Calculated properties

MgZnSe2 in P-4m2, at 600 K by r²SCAN+rVV10 → frequency below which heat is carried (50%) 46 cm-1, frequency below which heat is carried (90%) 99 cm-1
PdBaSb₂ in Cmcm by r²SCAN+rVV10 → interband ε2 (3 eV) 10, interband ε2 (5 eV) 7.5
GaIn₃O₆ in R3̄, at 300 K by r2SCAN meta-GGA → cubic forces at classical thermal displacements percent of harmonic 15, four phonon percent of heat carrying phonons scattering 3, tunnelling percent of conductivity 5
BaNO₃Cl in Pnma, Y substituting for Ba by r²SCAN with HSE06 band edges (remark: further charges may be stable) → zero phonon line (hole capture at charge -1) 3.52 eV, relaxation energy (hole capture at charge -1) 2.14 eV, emission peak if radiative (hole capture at charge -1) 1.38 eV, emission width at 300 K (hole capture at charge -1) 0.86 eV
Sc₂C in P3̄m1 by SevenNet-l3i5 (machine-learned potential) → volume 18.2 Å³/atom
SbNSe in P21/c by r²SCAN+rVV10 → hole mass (along c) 0.31 m_e, hole mass (along b) 0.42 m_e, hole mass (normal to the bc plane) 13 m_e
amorphous O-Hf (33.3 at.% Hf, balance O), Mn substituting for Hf, mean over sites by r2SCAN meta-GGA (remark: the same calculation in HSE06 failed its lab check; a learned potential made the glass) → transition level above valence band (+1/0) 0.32 eV, transition level above valence band (0/-1) 1.51 eV, transition level above valence band (-1/-2) 2.42 eV
InPd₁₄Sb in P4/mmm by r2SCAN meta-GGA → electrons per atom (filled shells, Sb 5s) 1.5, band centre from the Fermi level (filled shells, Sb 5s) -10.33 eV, electrons per atom (filled shells, Sb 5p) 3.0, band centre from the Fermi level (filled shells, Sb 5p) -4.91 eV
SnB₂MoO₆ in R3̄ by DFT (PBEsol) → density of states within about 0.2 eV of the Fermi level 0.427 states/eV per atom, spin polarisation near the Fermi level 100 %, largest spin moment on one atom 1.092 μB
rippite (NbKSi₂O₇) by r2SCAN meta-GGA (remark: signs depend on the cell's orientation) → piezoelectric stress coefficient (e15) -0.05 C/m², piezoelectric stress coefficient (e31) 0.02 C/m², piezoelectric stress coefficient (e33) -1.30 C/m²
GaBP₂ in P4̄m2, on the lattice of GaBAs2 by r2SCAN meta-GGA → elastic constant C33 161.1 GPa, elastic constant C44 77.53 GPa, Poisson's ratio (Hill average) 0.086, longitudinal speed of sound in a polycrystal 6.920 km/s, transverse speed of sound in a polycrystal 4.659 km/s, elastic Debye temperature 578.1 K
CsTmZnSe3 in Cmcm, Ni on Zn's site, in the growth that favours it most by r²SCAN+rVV10 with HSE06 band edges → formation energy with Fermi level in mid gap 0.17 eV
C4H8N6O2 in P21/c by r²SCAN+rVV10 → volume 8.3 Å³/atom; vs experiment: volume 8.93 Å³/atom (295 K, diffraction)
PtIr₂Mg₃La₃ in P6̄2m by r2SCAN meta-GGA → volume 22.7 Å³/atom
MoMg₃O₆ in R3̄ by r2SCAN meta-GGA → change of the mean refractive index with pressure 0.96 10⁻³ per GPa, largest stress-optic coefficient 4.22 per TPa, largest acousto-optic figure of merit for longitudinal sound 0.45 10⁻¹⁵ s³/kg, largest Brillouin figure n⁷p²/ρv 51.8 10⁻⁹ m² s/kg
scheelite-type OsKO₄ by HSE06 hybrid DFT → computed band gap 1.79 eV
Rh₆Ce₂P in Fm3̄m by r2SCAN meta-GGA → unscreened plasma energy of free electrons 2.95 eV, lowest plasmon 12.02 eV, sunlight absorbed by an opaque piece 45 %, daylight through a 10 nm film 15 %, mean interband ε2 from 800 to 2500 nm 36
Ir₅Re in Cmmm by DFT (PBEsol) → density of states within about 0.2 eV of the Fermi level 0.772 states/eV per atom, shear modulus (Hill average) 243.3 GPa, Young's modulus (Hill average) 603.6 GPa, Poisson's ratio (Hill average) 0.240, longitudinal speed of sound in a polycrystal 5.623 km/s, transverse speed of sound in a polycrystal 3.288 km/s
cubic SrTl(111) on an orthorhombic NdBO₃(011) substrate by r²SCAN+rVV10 → shortest distance across 2.43 Å, interface dipole 1.72 eV
Sb₄Se₅S in R3m by HSE06 hybrid DFT → computed least direct gap 0.45 eV
Bi₂OS₂ in P4/nmm by DD-PBE0 → computed band gap 1.20 eV; vs experiment: band gap 0.99 eV (tetragonal layered, CeOBiS2 type, powder, diffuse reflectance)
SnCuLa₃Se₇ in P6₃ by r²SCAN+rVV10 → highest phonon frequency 269 cm-1, highest longitudinal phonon frequency at gamma 269 cm-1, mean phonon frequency 130 cm-1, Debye temperature of the mean phonon frequency 250 K, widest phonon gap 21 cm-1, zero point energy 24.2 meV/atom
chalcopyrite CdGeP₂ by HSE06+D3 → formation energy -0.13 eV/atom; vs experiment: formation enthalpy -97.2 kJ/mol
Ni₄CoFe₂ in Imm2 by HISS → density of states within about 0.2 eV of the Fermi level 0.302 states/eV per atom, spin polarisation near the Fermi level -40.65 %, largest spin moment on one atom 3.298 μB
C14 Al₂Hf in P6₃/mmc by r2SCAN meta-GGA → states at Fermi level with spin-orbit coupling 0.28 per eV per atom, cohesive energy with spin-orbit coupling 4.92 eV/atom
MnTiN2 in I41/amd by r²SCAN + spin-orbit coupling → magnetic anisotropy constant 1.31 MJ/m³, magnetic anisotropy energy 0.31 meV per magnetic atom, magnetic anisotropy field 2.9 T, magnetic hardness parameter 1.14, bound on the energy product 252 kJ/m³, spin magnetisation 1.13 T
Sr2SnS3F2 in Pnma, on the r2SCAN structure by HISS → computed band gap 3.72 eV; vs experiment: Sr2SnS3F2 (orthorhombic): band gap 3.06 eV
KMgSb in P4/nmm by HSE06 hybrid DFT → computed least direct gap 1.87 eV, computed band gap with spin-orbit coupling 1.66 eV
Ga₄Nb₂Ti in I4/mmm by optB88-vdW → density of states within about 0.2 eV of the Fermi level 0.316 states/eV per atom
C₄O₆ in P2₁/c by SevenNet-0+D3(BJ) (machine-learned potential) (remark: doubtful: it relaxed to a cell whose proportions differ from the given one's by over 8%) → lowest optical phonon at the zone centre (negative if imaginary) -30.38 cm⁻¹
ScCu2Zn9 in P6/mmm by r2SCAN meta-GGA → states at the Fermi level 0.23 per eV per atom
AcPaHf2N4 in R-3m by r2SCAN meta-GGA → net magnetic moment 0.00 μB/atom